InBi (P4/nmm) | GGA-PBEsol (remark: doubtful: it relaxed to a cell whose proportions differ from the given one's by over 8%) | average volume per atom: 29.3 Å3/atom; vs expt.: volume = 29.88 Å³/atom (diffraction)